When cubic InP [F-43m] is calculated with PET-OMAD-S (machine-learned potential), the average linear CTE at 300 K is 3.836 ppm/K, the Grüneisen parameter at 300 K is 0.498, the C_p at 300 K is 45.28 J/(mol K) and the entropy S at T = 298.15 K is 64.36 J/(mol K). When InP (F-43m) is measured, the linear thermal expansion coefficient is 4.6 10⁻⁶/K (300 K), the Grüneisen parameter is 0.6 (high-temperature value, thermal expansion), the heat capacity is 45.44 J/(mol K) (cubic) and the standard entropy is 59.8 J/(mol K) (298.15 K, evaluated compilation).
When cubic Mg2Ge is calculated with PET-OMAD-S (machine-learned potential), the average linear CTE at 300 K is 20.49 ppm/K, the Grüneisen parameter at 300 K is 1.669, the C_p at 300 K is 71.79 J/(mol K) and the entropy S at T = 298.15 K is 91.71 J/(mol K). When it is measured, the linear thermal expansion coefficient is 15 10⁻⁶/K (300 K, quoted from Chung et al.), the Grüneisen parameter is 1.46 (polycrystal, 295 K, macroscopic value from thermal expansion and calorimetry), the heat capacity is 16.62 cal/(mol K) (298 K) and the standard entropy is 20.67 cal/(mol K) (298 K).
We ran DFT (PBEsol) on zinc blende ZnS and found that its average linear CTE at 300 K is 6.424 ppm/K, its Grüneisen parameter at 300 K is 0.782, its C_p at 300 K is 45.18 J/(mol K) and its entropy S at T = 298.15 K is 58.80 J/(mol K). Experiment gives it a linear thermal expansion coefficient of 7 10⁻⁶/K (zincblende), a Grüneisen parameter of -0.14 (zincblende, low-temperature limit, from thermal expansion), a heat capacity of 46 J/(mol K) (sphalerite) and a standard entropy of 57.7 J/(mol K) (cubic, 298 K).
We ran DFT (PBEsol) on rock salt SrSe and found that its average linear CTE at 300 K is 14.41 ppm/K, its Grüneisen parameter at 300 K is 1.457, its C_p at 300 K is 49.40 J/(mol K) and its entropy S at T = 298.15 K is 81.20 J/(mol K).
When scheelite-type SrMoO4 is calculated with DFT (PBEsol), the average linear CTE at 300 K is 12.54 ppm/K, the Grüneisen parameter at 300 K is 1.218, the C_p at 300 K is 116.70 J/(mol K) and the entropy S at T = 298.15 K is 136.08 J/(mol K). Experiment gives it a linear thermal expansion coefficient of 11.5 10⁻⁶/K (powder, 298 to 1273 K, high-temperature X-ray diffraction), a Grüneisen parameter of 0.995 (298 K, Hill average from single-crystal elastic constants, ultrasonic pulse), a heat capacity of 27.982 cal/(mol K) (298 K) and a standard entropy of 136.6 J/(mol K) (298.15 K, low-temperature calorimetry).
We ran DFT (PBEsol) on L12 Pd3Sn (remark: doubtful: differences from other cells or methods may come from unequal k-meshes, smearings or other settings) and found that its average linear CTE at 300 K is 12.05 ppm/K, its Grüneisen parameter at 300 K is 2.558, its C_p at 300 K is 98.80 J/(mol K) and its entropy S at T = 298.15 K is 151.36 J/(mol K). When it is measured, the linear thermal expansion coefficient is 12.8 10⁻⁶/K (293 K).
When CsCl-type CsI [Pm-3m] is calculated with DFT (PBEsol), the average linear CTE at 300 K is 50.60 ppm/K, the Grüneisen parameter at 300 K is 2.164, the C_p at 300 K is 54.52 J/(mol K) and the entropy S at T = 298.15 K is 123.08 J/(mol K). Measurements on CsI (Pm-3m) find a linear thermal expansion coefficient of 48.6 10⁻⁶/K (traces of 0.01% Na, 0.05% Rb), a Grüneisen parameter of 2.01 (CsCl type, 270 K, thermal expansion), a heat capacity of 52.8 J/(mol K) (298 K) and a standard entropy of 123.05 J/(mol K) (298.15 K).
When YNiSb [F-43m] is calculated with DFT (PBEsol), the average linear CTE at 300 K is 10.62 ppm/K, the Grüneisen parameter at 300 K is 1.681, the C_p at 300 K is 72.42 J/(mol K) and the entropy S at T = 298.15 K is 101.82 J/(mol K).
We ran PET-OMAD-S (machine-learned potential) on the potassium zinc arsenide K4ZnAs2 [R-3m] and found that its average linear CTE at 300 K is 29.38 ppm/K, its in-plane (⊥ c) coefficient of linear thermal expansion at 300 K is 40.70 ppm/K, its α_c at 300 K is 6.717 ppm/K, its Grüneisen parameter at 300 K is 1.197, its C_p at 300 K is 175.21 J/(mol K) and its entropy S at T = 298.15 K is 322.35 J/(mol K).
When ZnTe [F-43m] is calculated with PET-OMAD-S (machine-learned potential), the average linear CTE at 300 K is 8.485 ppm/K, the Grüneisen parameter at 300 K is 0.877, the C_p at 300 K is 48.36 J/(mol K) and the entropy S at T = 298.15 K is 81.60 J/(mol K). In the lab, it shows a linear thermal expansion coefficient of 8.19 10⁻⁶/K (sphalerite, 300 K), a Grüneisen parameter of 0.07 (zincblende, low-temperature limit, from thermal expansion), a heat capacity of 51 J/(mol K) (sphalerite, 298 K) and a standard entropy of 78.2 J/(mol K) (298 K).
When Sc4Se3S [Pm-3m] is calculated with PET-OMAD-S (machine-learned potential), the average linear CTE at 300 K is 9.539 ppm/K, the Grüneisen parameter at 300 K is 1.308, the C_p at 300 K is 187.84 J/(mol K) and the entropy S at T = 298.15 K is 245.20 J/(mol K).
We ran PET-OMAD-S (machine-learned potential) on zinc blende AlAs and found that its average linear CTE at 300 K is 3.925 ppm/K, its Grüneisen parameter at 300 K is 0.494, its C_p at 300 K is 44.38 J/(mol K) and its entropy S at T = 298.15 K is 56.24 J/(mol K). In the lab, AlAs (F-43m) shows a linear thermal expansion coefficient of 5.2 10⁻⁶/K (sphalerite, 300 to 1100 K, mean, from lattice parameter data), a Grüneisen parameter of 0.66 (high-temperature value, thermal expansion), a heat capacity of 43.2 J/(mol K) (300 K, handbook value) and a standard entropy of 60.2 J/(mol K) (cubic, 298 K).
We ran DFT (PBEsol) on NiGa [R-3m] and found that its average linear CTE at 300 K is 16.94 ppm/K, its Grüneisen parameter at 300 K is 2.681, its C_p at 300 K is 49.88 J/(mol K) and its entropy S at T = 298.15 K is 70.12 J/(mol K). Experimentally, NiGa (Pm-3m) has a linear thermal expansion coefficient of 15.7 10⁻⁶/K (293 K, provisional recommended values).
When Li2O [Fm-3m] is calculated with PET-OMAD-S (machine-learned potential), the average linear CTE at 300 K is 20.76 ppm/K, the Grüneisen parameter at 300 K is 1.363, the C_p at 300 K is 53.79 J/(mol K) and the entropy S at T = 298.15 K is 36.60 J/(mol K). Experimentally, it has a linear thermal expansion coefficient of 33.6 10⁻⁶/K (300 to 1280 K, mean linear coefficient), a heat capacity of 54.1 J/(mol K) (298 K) and a standard entropy of 37.6 J/(mol K) (cubic, 298.15 K).
When zinc blende GaSb [F-43m] (external pressure of 1 GPa) is calculated with PET-OMAD-S (machine-learned potential), the average linear CTE at 300 K is 5.200 ppm/K, the Grüneisen parameter at 300 K is 0.583, the C_p at 300 K is 47.70 J/(mol K) and the entropy S at T = 298.15 K is 78.20 J/(mol K). When GaSb (F-43m) at ambient pressure is measured, the Grüneisen parameter is 0.75 (high-temperature value, thermal expansion), the heat capacity is 11.6 cal/(mol K) (298 K, calorimetry) and the standard entropy is 76.1 J/(mol K) (298 K). When GaSb (zincblende, F-43m) at ambient pressure is measured, the linear thermal expansion coefficient is 6.7 10⁻⁶/K.
When the tantalum niobium phosphide TaNb3P4 [C2] is calculated with DFT (PBEsol), the average linear CTE at 300 K is 5.157 ppm/K, the Grüneisen parameter at 300 K is 1.384, the C_p at 300 K is 171.60 J/(mol K) and the entropy S at T = 298.15 K is 174.72 J/(mol K).
When the lithium magnesium zinc arsenide Li4MgZn3As4 [P-43m] is calculated with DFT (PBEsol), the average linear CTE at 300 K is 16.26 ppm/K, the Grüneisen parameter at 300 K is 1.308, the C_p at 300 K is 275.8 J/(mol K), the entropy S at T = 298.15 K is 349.8 J/(mol K) and the birefringence Δn (n_e − n_o) is 0.000.
We ran DFT (PBEsol) on hexagonal VB2 and found that its average linear CTE at 300 K is 5.401 ppm/K, its Grüneisen parameter at 300 K is 1.470, its C_p at 300 K is 45.63 J/(mol K) and its entropy S at T = 298.15 K is 30.78 J/(mol K). As measured, it has a linear thermal expansion coefficient of 7.6 10⁻⁶/K (300 to 1300 K), a heat capacity of 48.6 J/(mol K) (hexagonal) and a standard entropy of 30.12 J/(mol K) (298.15 K).
We ran DFT (PBE) on zinc blende BAs and found that its average linear CTE at 300 K is 4.346 ppm/K, its Grüneisen parameter at 300 K is 0.836, its C_p at 300 K is 34.82 J/(mol K) and its entropy S at T = 298.15 K is 31.90 J/(mol K). In experiments on it, the linear thermal expansion coefficient is 4.2 10⁻⁶/K (cubic), the Grüneisen parameter is 0.82 (295 K, from measured expansion), the heat capacity is 34 J/(mol K) (zincblende, 300 K) and the standard entropy is 31.5 J/(mol K) (298 K).
When chalcopyrite CuInTe2 is calculated with DFT (PBEsol), the average linear CTE at 300 K is 7.688 ppm/K, the Grüneisen parameter at 300 K is 0.865, the C_p at 300 K is 97.28 J/(mol K) and the entropy S at T = 298.15 K is 173.40 J/(mol K). In experiments on it, the linear thermal expansion coefficient is 7.1 10⁻⁶/K and the standard entropy is 180.8 J/(mol K) (298 K, integrated from measured Cp, low-temperature calorimetry).
We ran DFT (PBEsol) on SrCa2NBi [P4/mmm] and found that its average linear CTE at 300 K is 13.65 ppm/K, its Grüneisen parameter at 300 K is 1.429, its C_p at 300 K is 117.90 J/(mol K) and its entropy S at T = 298.15 K is 173.85 J/(mol K).
We ran PET-OMAD-S (machine-learned potential) on alpha-W and found that its average linear CTE at 300 K is 5.211 ppm/K, its Grüneisen parameter at 300 K is 1.831, its C_p at 300 K is 24.00 J/(mol K) and its entropy S at T = 298.15 K is 33.84 J/(mol K). In experiments on it, the linear thermal expansion coefficient is 4.5 10⁻⁶/K (298 K, CRC Handbook value), the Grüneisen parameter is 1.55, the heat capacity is 24.6 J/(mol K) (298 K) and the standard entropy is 33.5 J/(mol K) (bcc, 298 K).
We ran DFT (PBEsol) on V3W [Fm-3m] and found that its average linear CTE at 300 K is 6.828 ppm/K, its Grüneisen parameter at 300 K is 1.608, its C_p at 300 K is 96.24 J/(mol K) and its entropy S at T = 298.15 K is 115.56 J/(mol K).
When rock salt CsF [Fm-3m] is calculated with DFT-LDA, the average linear CTE at 300 K is 25.33 ppm/K, the Grüneisen parameter at 300 K is 1.605, the C_p at 300 K is 50.08 J/(mol K) and the entropy S at T = 298.15 K is 87.96 J/(mol K). In experiments on CsF (Fm-3m), the linear thermal expansion coefficient is 31.7 10⁻⁶/K (B1, 303 to 348 K), the Grüneisen parameter is 1.49 (expansion), the heat capacity is 51.1 J/(mol K) (298 K) and the standard entropy is 92.8 J/(mol K) (298 K).
When the lanthanum scandium arsenide LaSc3As4 [Pm-3m] is calculated with DFT-LDA, the average linear CTE at 300 K is 11.09 ppm/K, the Grüneisen parameter at 300 K is 1.597, the C_p at 300 K is 191.36 J/(mol K) and the entropy S at T = 298.15 K is 260.96 J/(mol K).
We ran DFT (PBEsol) on the zinc mercury telluride ZnHgTe2 [P-4m2] and found that its average linear CTE at 300 K is 7.285 ppm/K, its Grüneisen parameter at 300 K is 0.776, its C_p at 300 K is 97.64 J/(mol K) and its entropy S at T = 298.15 K is 187.84 J/(mol K).
When Rh [Fm-3m] is calculated with PET-OMAD-S (machine-learned potential), the average linear CTE at 300 K is 8.399 ppm/K, the Grüneisen parameter at 300 K is 2.403, the C_p at 300 K is 23.82 J/(mol K) and the entropy S at T = 298.15 K is 29.74 J/(mol K). Experimentally, it has a linear thermal expansion coefficient of 8 10⁻⁶/K (273 to 373 K), a Grüneisen parameter of 2.23, a heat capacity of 25.4 J/(mol K) (293 to 373 K) and a standard entropy of 31.8 J/(mol K) (fcc, 298 K).
When GeC7 [P-43m] is calculated with DFT (PBEsol), the average linear CTE at 300 K is 2.152 ppm/K, the Grüneisen parameter at 300 K is 0.903, the C_p at 300 K is 82.08 J/(mol K) and the entropy S at T = 298.15 K is 44.952 J/(mol K).
We ran DFT (PBEsol) on Hf4CN3 [Pm-3m] and found that its average linear CTE at 300 K is 5.785 ppm/K, its Grüneisen parameter at 300 K is 1.761, its C_p at 300 K is 157.36 J/(mol K) and its entropy S at T = 298.15 K is 167.36 J/(mol K).
We ran PET-OMAD-S (machine-learned potential) on O3-NaCoO2 and found that its average linear CTE at 300 K is 7.919 ppm/K, its Grüneisen parameter at 300 K is 1.056, its C_p at 300 K is 75.76 J/(mol K) and its entropy S at T = 298.15 K is 62.00 J/(mol K). As measured, it has a linear thermal expansion coefficient of 9.8 10⁻⁶/K (O3-type layered, powder, in the basal plane, 300 K, temperature-dependent synchrotron XRD).
When L12 AgPt3 [Pm-3m] is calculated with DFT (PBEsol), the average linear CTE at 300 K is 9.347 ppm/K, the Grüneisen parameter at 300 K is 2.522, the C_p at 300 K is 100.76 J/(mol K) and the entropy S at T = 298.15 K is 157.32 J/(mol K).
When the cesium rubidium fluoride CsRbF2 [P4/mmm] is calculated with DFT (PBEsol), the average linear CTE at 300 K is 36.83 ppm/K, the Grüneisen parameter at 300 K is 1.835, the C_p at 300 K is 102.72 J/(mol K) and the entropy S at T = 298.15 K is 177.12 J/(mol K).